DFT results

Q: What does r²SCAN + SOC give for electrons in Ag2BeSiSe4 in I-4?
A: The thermoelectric power (TEP) at 300 K with doping of 1e+18 per cubic centimetre is -272 μV K⁻¹, the thermoelectric power (TEP) at 300 K with doping of 1e+19 per cubic centimetre is -106 μV K⁻¹ and the thermoelectric power (TEP) at 300 K with doping of 1e+20 per cubic centimetre is -28 μV K⁻¹.

Q: What does r²SCAN+rVV10 give for trigonal Zr2MoSe3Te3 in P3m1?
A: The stiffness matrix element C33 is 40.24 GPa, the stiffness matrix element C44 is 15.70 GPa and the Voigt-Reuss-Hill Poisson ratio ν_VRH is 0.206.

Task: estimate the r²SCAN result for tetragonal FeRuIr2 in I4/mmm.
Answer: net magnetization 0.0 μB per atom

Task: estimate the r²SCAN result for monoclinic MgHfAu6 in C2/m.
Answer: CIE L* 82, CIE a* 0.00, color parameter b* 4 and C* 4

Q: What does r²SCAN give for tetragonal Mg2Pd9Te in P4/mmm?
A: The density of states at the Fermi level is 0.84 per eV per atom.

Task: estimate the r²SCAN result for NiRuS4 in P21/c.
Answer: electric field gradient (EFG) V_zz at nickel nuclei -2.09 ×10²¹ V/m², asymmetry parameter of the electric field gradient at Ni 0.25, magnitude of the Ni quadrupole coupling constant 8.18 MHz, maximum nickel nuclear quadrupole resonance (NQR) frequency 4.13 MHz, electric field gradient (EFG) V_zz at ruthenium nuclei -3.84 ×10²¹ V/m² and asymmetry parameter of the electric field gradient at Ru 0.18

Task: estimate the r²SCAN result for trigonal BaNi6B4 in P-3m1.
Answer: electric field gradient (EFG) V_zz at barium nuclei 16.6 ×10²¹ V/m², asymmetry parameter of the electric field gradient at Ba 0.00, magnitude of the Ba quadrupole coupling constant 94.5 MHz, maximum barium nuclear quadrupole resonance (NQR) frequency 47.3 MHz, electric field gradient (EFG) V_zz at nickel nuclei 1.75 ×10²¹ V/m² and asymmetry parameter of the electric field gradient at Ni 0.84

Task: estimate the r²SCAN result for monoclinic BaIn2Sn in P2_1/m.
Answer: E_form -0.5 eV atom⁻¹

Q: What does r²SCAN give for orthorhombic KFeHf2O6 in Amm2 (remark: not the ground state)?
A: The net magnetization is 0.5 μB per atom.

Task: estimate the r²SCAN result for Cu2SnGaP4 in I-4.
Answer: density of electronic states g(E) within roughly 0.2 eV on either side of the Fermi level 0.459 states/eV per atom

Task: estimate the r²SCAN result for orthorhombic Cu2ZnGa in Pmmn.
Answer: wavelength of the reflectance dip 660 nm and R at the reflectance dip 42 %

Q: What does r²SCAN give for tetragonal ordered Ta0.8Nb0.2 in I4/m?
A: The calculated band gap is 0.0 eV.

Q: What does r²SCAN give for ZrW2O8 in P213?
A: The number of electrons in occupied 4d states per Zr atom is 1.6, the barycentre of the filled part of the Zr 4d band referenced to the valence band edge E_v is -3.28 eV, the number of electrons in occupied 5d states per W atom is 3.1, the barycentre of the filled part of the W 5d band referenced to the valence band edge E_v is -3.63 eV, the number of electrons in occupied 2p states per O atom is 4.8 and the barycentre of the filled part of the O 2p band referenced to the valence band edge E_v is -2.07 eV.

Task: estimate the r²SCAN + SOC result for rhombohedral LaScO3 in R-3c.
Answer: bandgap (r2SCAN, SOC included) 4.62 eV
Experimentally, LaScO3 (Pnma) has a band gap of 6.0 eV (onset of optical conductivity).

Task: estimate the r²SCAN+rVV10 result for melt-quenched amorphous Ge–Te–S (31 at.% Ge, 33 at.% Te and 36 at.% S) (remark: a learned potential made the glass).
Answer: mean Born effective charge of germanium 2.43 e, mean Born effective charge of sulfur -1.66 e and mean Born effective charge of tellurium -0.45 e

Q: What does r²SCAN give for BeSn on amorphous HfO2 (remark: a learned potential made the glass; this method failed a lab check: effective work function on HfO₂)?
A: The effective metal work function is 3.67 eV.

Q: What does r²SCAN give for monoclinic Gd2O3?
A: The mean linear thermal expansivity at 1000 K is 9.7 10⁻⁶/K and the mean linear thermal expansivity at 1300 K is 9.7 10⁻⁶/K.

Q: What does r²SCAN give for rhombohedral Ti5Si in R32?
A: The modulus of rigidity is 53 GPa and the modulus of elasticity is 140 GPa.

Task: estimate the r²SCAN result for Mg3ZnV2O8 in R-3m (-2.4% uniaxial strain along [0001]).
Answer: atomic volume 10 Å³ per atom

Q: What does r²SCAN give for orthorhombic LaNi2AsN in Cmcm?
A: The average QTAIM charge of La is 1.73 e, the average QTAIM charge of Ni is 0.19 e, the average QTAIM charge of As is -0.59 e and the average QTAIM charge of N is -1.51 e.

Task: estimate the GGA-PBEsol result for cubic MgHfIrAl in F-43m.
Answer: atomic volume 16 Å³ per atom

Q: What does r²SCAN give for cubic Fe5Co3 in Im-3m?
A: The highest magnetic moment on any atom is 2.96 μ_B, the spontaneous magnetization is 2.43 T, the abs((N_↑ − N_↓)/(N_↑ + N_↓)) at E_F is 9 % and the energy of the lowest non-ferromagnetic order relative to the ferromagnetic state is 219 meV per magnetic atom.

Task: estimate the DD-RSH-CAM result for orthorhombic ordered Mg0.25Zn0.75S0.5Se0.5 in Amm2.
Answer: calculated band gap 3.5 eV

Q: What does DD-RSH-CAM give for V_Cu in monoclinic C6H5Cu2N5 in P2_1/c (4e site (0.02, 0.07, 0.09))?
A: The transition level ε(+1/0) measured from the VBM is 0.11 eV, the donor ionization energy (+1/0) is 4.77 eV, the acceptor ionization energy (0/−1) is 3.26 eV and the transition level ε(0/−1) measured down from the CBM is 1.62 eV.

Task: estimate the r²SCAN+U result for monoclinic ZnMnO3 in C2/m.
Answer: AFM–PM transition temperature T_N 30 K, magnetic transition temperature (MFA) 64 K and Weiss temperature 16 K
In experiments on ZnMnO3 (high-pressure phase), the Curie-Weiss temperature is 6 K. In experiments on ZnMnO3 (ilmenite, R-3), the Néel temperature is 18 K.

Q: What does r²SCAN give for tetragonal Fr2SrTa2O7 in I4/mmm?
A: The average electron effective mass is 0.48 m_0.

Q: What does r²SCAN+rVV10 give for triclinic FeC6H2O4N2·2H2O in P-1?
A: The valence-band separation E_v1 − E_v2 within the VBM spin channel is 1.05 eV.

Q: What does r²SCAN with HSE06 band edges give for Li_Mg in orthorhombic ordered Mg0.25Cd0.5Zn0.25O in Imma?
A: The acceptor ionization energy (0/−1) is 0.03 eV and the transition level ε(0/−1) measured down from the CBM is 1.89 eV.

Task: estimate the r²SCAN result for monoclinic Y2CuZn2 in C2/m.
Answer: CIE L* 80, CIE a* 0.00, color parameter b* 11 and C* 11

Task: estimate the r²SCAN0 result for orthorhombic La2W3O12 in C222.
Answer: calculated smallest valence-to-conduction band separation at the same k-point 7.00 eV, density 4.80 g/cc and signed distance to the hull of all other phases (positive above) 151 meV per atom
In experiments on La2W3O12 (C2/c), the density is 6570 kg/m³.

Q: What does HSE06 give for rhombohedral K3Er3NpS8 in R-3m (remark: 4f levels left out)?
A: The calculated smallest valence-to-conduction band separation at the same k-point is 3.13 eV.

Q: What does PET-MAD-S 1.6 (machine-learned potential) give for ZnTe in P6422 (-1.2% biaxial strain in the (11-20) plane)?
A: The atomic volume is 26 Å³ per atom.
When unstrained ZnTe (F-43m) is measured, the volume is 28.22 Å³/atom (diffraction).